Calculated properties

Crystal; Space group; System; experiment; Method; Remark; Result
TeCl₄ (tellurium tetrachloride); #15; -; volume = 30.23 Å³/atom (diffraction); PBE+D3; -; volume 30.2 Å³/atom
Zr3Ni2CuAl3; P-62m; -; -; r²SCAN; -; "field gradient Vzz (Zr) 4.95 ×10²¹ V/m²; field gradient's asymmetry (Zr) 0.84; quadrupole coupling size (Zr) 21.1 MHz; highest NQR line (Zr) 5.73 MHz; field gradient Vzz (Ni) 2.91 ×10²¹ V/m²; field gradient's asymmetry (Ni) 0.00"
Heusler Co₂MnSi; #225; (001) biaxial strain, ε = +1.2%; unstrained Co2MnSi (Fm-3m): volume = 11.09 Å³/atom (diffraction); r²SCAN; -; volume 11.0 Å³/atom
FeDySi; #129; -; -; r²SCAN; 4f moments left out; "log moment slope with log volume 0.95; hydrostatic bulk modulus 94.9 GPa"
DyTiO3Cl; C2/m; at 600 K; -; r²SCAN; -; "lattice thermal conductivity within one 100 nm grain (a) 1.9 W/(m K); lattice thermal conductivity within one 100 nm grain (b) 2.8 W/(m K); lattice thermal conductivity within one 100 nm grain (c) 1.1 W/(m K)"
HgCaBaSb₂; #36; -; -; r2SCAN shifted to the HSE06 gap + spin-orbit coupling; -; "calculated onset above band gap 0.23 eV; onset of direct absorption at 10 per μm 1.77 eV; direct absorption at 589 nm 21 per μm; efficiency of an ideal solar cell 0.5 μm thick by direct absorption 11.8 %"
Ag₃RbGeS₄; #11; -; -; r2SCAN+rVV10; -; "energy above hull 52 meV/atom; cohesive energy 3.45 eV/atom; density 4.59 g/cm³"
WYBa₂O₆; #166; -; -; r2SCAN+U; -; mean spins with what they induce (W) 1 μB
ordered KCuSe₀.₂₅S₀.₇₅; #44; -; -; HSE06; -; volume 22.7 Å³/atom
Mg₄CuO₅; #139; -; -; r²SCAN; -; "mean field temperature 472 K; Curie Weiss temperature 472 K; magnon bandwidth 523 meV"
Be₄Ge₅Sb₆Te; #216; -; -; HSEsol; -; formation energy -0.06 eV/atom
AgYMg₂; #216; (110)-oriented surface, 7.4 Å thick film; -; HSEsol+SOC; -; calculated band gap 0.00 eV
CaFeSnP₃O₁₂; #161; -; -; r2SCAN+U; -; "electrons per atom (filled shells, Fe 3d) 5.6; band centre from the valence band top (filled shells, Fe 3d) -5.73 eV; electrons per atom (filled shells, Sn 5s) 0.6; band centre from the valence band top (filled shells, Sn 5s) -8.61 eV; electrons per atom (filled shells, Sn 5p) 0.9; band centre from the valence band top (filled shells, Sn 5p) -6.01 eV"
IrIn₂O₆; #136; (110)-oriented surface, outermost layer O, subsurface 2 O; -; r²SCAN; -; outer atoms move out from slab middle (O) 0.00 Å
InNi₄Tl₃O₁₄; #166; temperature: 900, bands: hse06, carriers: electrons, doping: 19; -; strained cells' stresses (r2SCAN+U); -; longitudinal modulus, as AMSET was given it 350 GPa
UCr₂O₆; #162; -; volume = 11.07 Å³/atom (diffraction); r2SCAN+U; -; volume 11.2 Å³/atom
ReAgNaCl₆; #163; -; -; r2SCAN+rVV10; -; sizes of spin moments (with spin-orbit coupling, Re) 1.76 μB
La2In3Ge3; Pmmm; -; -; r²SCAN; -; "permittivity at 633 nm (ε1) -16; permittivity at 633 nm (ε2) 20"
wurtzite gallium nitride; -; complex formed by F in an interstitial position and a B dopant on a Ga site; -; HSE06; "B_Ga–F_i(+1) can rearrange into a lower defect; B_Ga–F_i can rearrange into a lower defect; the host may rearrange around B_Ga–F_i(+1); F_i can rearrange into a lower defect"; binding energy (positive if they attract) (B_Ga(0) + F_i(+1) → B_Ga–F_i(+1)) 1.32 eV
GdYCu2O2Te2; P4mm; -; -; r²SCAN; -; "energy above hull 39 meV/atom; cohesive energy 5.27 eV/atom; density 7.30 g/cm³; formation energy with spin-orbit coupling -1.997 eV/atom"
AlPtRhHf; #119; -; -; r²SCAN; -; "field gradient Vzz (Al) 0.66 ×10²¹ V/m²; field gradient's asymmetry (Al) 0.00; quadrupole coupling size (Al) 2.36 MHz; highest NQR line (Al) 0.707 MHz"
M-fergusonite lutetium niobate; -; -; -; RS-DDH; -; calculated band gap 5.72 eV
hexagonal Hf(0001)/trigonal SnSe₂(0001); -; -; -; r2SCAN+rVV10; -; "shortest distance across 2.52 Å; interface dipole -0.94 eV"
La₂Zr₂O₇ (lanthanum zirconate); #12; -; La2Zr2O7 (Fd-3m): static permittivity = 25 (ceramic); r²SCAN; -; static dielectric constant 11.9
PbSr₂Ge₂; #65; -; -; r²SCAN; -; "shear modulus 24.7 GPa; Young's modulus 61.8 GPa; Poisson ratio 0.25; density 6.03 g/cm³; hydrostatic bulk modulus 41.3 GPa; universal anisotropy index 0.57"
Ba3Sc2TeO9; P63mc; electrons; -; HSE06 + spin-orbit coupling; -; "highest power factor over relaxation time (300 K) 3.6 ×10¹⁰ W/(m K² s); highest power factor over relaxation time (600 K) 7.7 ×10¹⁰ W/(m K² s); highest power factor over relaxation time (900 K) 10 ×10¹⁰ W/(m K² s)"
V4GaC2; P63/mmc; -; -; r²SCAN; -; magnetic moment 0.00 μB/atom
Cu3Au-type Ni₃Pt; -; (110) plane strained biaxially by +2%, remaining dimensions unchanged; -; PBEsol+DMFT; -; "largest lasting moment of a d shell in the paramagnet 0.373 μB; largest instantaneous moment of a d shell 1.065 μB; mass enhancement of the quasiparticles 2.157"
tetragonal TiSnO₃; -; -; -; SevenNet-l3i5+D3(BJ) (machine-learned potential); -; formation energy -2.34 eV/atom
K2Ca3Co8Ge8; I4/mmm; -; -; r2SCAN+rVV10; -; "density 5.22 g/cm³; energy above competing phases 53 meV/atom; cohesive energy 4.15 eV/atom; states at Fermi level 0.32 per eV per atom"
La3Zn4Si4; Immm; -; -; r²SCAN; -; "electrons per atom (filled shells, La 5d) 2.5; band centre from the Fermi level (filled shells, La 5d) -2.34 eV; electrons per atom (filled shells, La 4f) 0.2; band centre from the Fermi level (filled shells, La 4f) -1.94 eV; electrons per atom (filled shells, Zn 3d) 9.9; band centre from the Fermi level (filled shells, Zn 3d) -7.80 eV"
Ag₄BaSi₂; #65; -; -; r²SCAN; metallic, and in good metals electrons carry most of the heat; "bulk over shear modulus 2.34; longitudinal sound speed 4.04 km/s; transverse sound speed 2.11 km/s; mean sound speed 2.36 km/s; Debye temperature 257 K; minimum lattice thermal conductivity 0.61 W/(m K)"